Calculated properties

At the r²SCAN level, Mg1 Nb2 O4 (space group #9) shows a formation energy ΔEcp relative to the most competing phases of 19 meV atom⁻¹.
As measured, unstrained Mo2S3 (P21/m) has a volume of 16.48 Å³/atom (diffraction). At the PET-MAD-S 1.6 (machine-learned potential) level, molybdenum sesquisulfide (space group #11) (under biaxial strain of +1.5% in the (001) plane) shows an average volume per atom of 17.0 Å^3/atom.
According to DFT-LDA, Ni2 Pd1 (space group #12) has a computed bandgap energy of 0.00 eV.
At the r²SCAN level, Ag2 B4 O7 (space group #2) shows a Bader partial charge averaged over Ag sites of 0.71 e, a Bader partial charge averaged over B sites of 2.43 e and a Bader partial charge averaged over O sites of -1.59 e.
At the r²SCAN level, Al5 Ba1 Pt2 (space group #71) shows a CIELAB lightness L* of 78, a CIELAB red-green coordinate a* of 5, a b* of 5 and a C* value in CIELAB color space of 8.
At the GGA-PBEsol level, Co3 Y2 Zn1 (space group #166) (remark: without LO-TO splitting) shows a highest-frequency Γ mode without LO–TO splitting of 271 cm⁻¹.
According to r²SCAN, the In 3d core level of η-Cu₂In (space group #194) (reference: indium, in space group 139) has a core-level binding energy referenced to the Fermi level of 444.09 eV, a chemical shift of the core level of 0.19 eV, a core-level shift in the initial-state approximation of 0.13 eV and a BE shift due to core-hole screening of 0.06 eV.
According to r²SCAN, Fr1 Gd1 O2 (space group #194) has a me* of 0.45 m₀.
At the r2SCAN+U level, Co1 Ga1 O6 W1 (space group #102) shows an average volume per atom of 10.0 Å^3/atom.
According to r²SCAN, Hf2Co2Sn (space group Cmmm) has a slope of ln(magnetic moment) vs. ln(volume) of 2.86 and a bulk modulus of elasticity of 117 GPa.
According to r²SCAN, Al1 Ga3 Ni1 Y1 (space group #63) has a nearest-neighbour bond length d(Ni–Al) of 2.30 Å, a nearest-neighbour bond length d(Ni–Ga) of 2.39 Å, a nearest-neighbour bond length d(Ga–Al) of 2.84 Å and a nearest-neighbour bond length d(Y–Al) of 2.96 Å.
According to r²SCAN, Co1 In2 Ir1 La6 (space group #139) has an optical reflectivity R at 450 nm of 45 %, an optical reflectivity R at 550 nm of 55 %, an optical reflectivity R at 633 nm of 54 % and an optical reflectivity R at 650 nm of 54 %.
According to PBEsol+D3(BJ), the (001) surface plane of Ag2 Ba1 Ge1 S4 (space group #23) (11.9 Å thick film) has a computed minimum direct band gap of 1.169 eV.
At the evGW0 level, Ga2 Ge1 Mg1 N4 (space group #7) shows a computed bandgap energy of 4.03 eV.
According to AM05, Ru2MnGe (space group Fm-3m) has an E_f of -0.25 eV atom⁻¹.
According to HSE, Au1 In4 Ni1 (space group #123) has a computed bandgap energy of 0.00 eV.
At the r²SCAN level, Ga1 Nb1 Ti2 (space group #123) shows an Im ε_inter at ħω = 0.5 eV of 61, an Im ε_inter at ħω = 0.75 eV of 42, an Im ε_inter at ħω = 1 eV of 38, an Im ε_inter at ħω = 1.25 eV of 35, an Im ε_inter at ħω = 1.5 eV of 36 and an Im ε_inter at ħω = 2 eV of 22.
According to r²SCAN, Mg3Nb6O11 (space group P-3m1) has a crystallographic density Dx of 5.66 g/cm^3, a formation energy ΔEcp relative to the most competing phases of -18 meV atom⁻¹ and a cohesive energy (E_coh) of 6.43 eV atom⁻¹.
At the r²SCAN level, B4 Ho1 Re1 (space group #55) shows a holmium 5d density of states at the Fermi energy per eV per holmium atom of 0.25, a rhenium 5d density of states at the Fermi energy per eV per rhenium atom of 0.88 and a boron 2p density of states at the Fermi energy per eV per boron atom of 0.084.
According to r²SCAN, Ca2 Mo1 O5 (space group #5) (remark: doubtful) has an orientationally averaged effective hole mass (harmonic average) of 2.478 m₀.
At the r2SCAN+SOC level, the (111) surface plane of Cu3 Sn1 (space group #221) (4.4 Å thick film) shows a N(E) within ~0.2 eV of EF of 0.536 states/eV per atom.
At the r²SCAN level, Au4 Mg1 Y1 (space group #12) shows a CIELAB lightness L* of 83, a CIELAB red-green coordinate a* of -4, a b* of 13 and a C* value in CIELAB color space of 14.
According to HSE, Li2 Na1 P1 (space group #160) has a computed bandgap energy of 1.23 eV.
At the r2SCAN+rVV10 and r2SCAN level, In1 Te3 Y1 (space group #40) shows a Raman shift of the strongest line of 111 cm⁻¹, a strongest Raman peak area as % of total spectral area of 32, a differential Raman cross section per unit volume of the strongest line of 6300 ×10⁻⁹ per cm per sr, a Raman efficiency summed over all modes of 20000 ×10⁻⁹ per cm per sr and a Tr(ε∞)/3 of 7.64.
According to r2SCAN + SOC, electrons in the conduction band of PZT 50/50 (space group #107) has a thermoelectric power at 600 K and a carrier density of 1e+18 cm⁻³ of -672 μV K⁻¹, a thermoelectric power at 600 K and a carrier density of 1e+19 cm⁻³ of -474 μV K⁻¹, a thermoelectric power at 600 K and a carrier density of 1e+20 cm⁻³ of -281 μV K⁻¹ and a thermoelectric power at 600 K and a carrier density of 1e+21 cm⁻³ of -105 μV K⁻¹.
According to r²SCAN, Ba2Al7Si (space group P-4m2) has a CIELAB lightness L* of 82, a CIELAB red-green coordinate a* of -1, a b* of -2 and a C* value in CIELAB color space of 3.
According to r²SCAN, Al1 Pd1 (space group #198) (temperature: 300 K) has a median mean free path of heat carriers of 58 nm, a v_median of heat-carrying phonons of 2.9 km s⁻¹ and a median heat-carrier lifetime of 16 ps.
According to HSE, substitutional antimony next to substitutional bismuth in c-silicon has a transition level ε(2+/+) measured from the VBM of 0.79 eV, a transition level ε(2+/+) measured down from the CBM of 0.36 eV, a transition level ε(+/0) measured from the VBM of 0.87 eV and a transition level ε(+/0) measured down from the CBM of 0.28 eV.
According to r²SCAN, a neutral silicon vacancy in triclinic CaSi₂O₅ (Wyckoff position 2i (0.37, 0.3, 0.93), Si-rich limit) has a formation enthalpy of 12.49 eV.
At the HISS level, C₂₄H₁₆ (space group #4) (pressure: 4 GPa) shows a me* of 1.62 m₀.
According to HSE, a fluorine-for-sulfur substitution in titanium disulfide (space group #166) has a transition level ε(+/0) measured from the VBM of 0.66 eV and a transition level ε(+/0) measured down from the CBM of 0.00 eV.
According to r²SCAN, yttrium oxycarbonate (space group #63) has an electric field gradient Vzz at Y of -3.11 ×10²¹ V/m², an EFG asymmetry (Y) of 0.56, an electric field gradient Vzz at C of 2.93 ×10²¹ V/m² and an EFG asymmetry (C) of 0.19.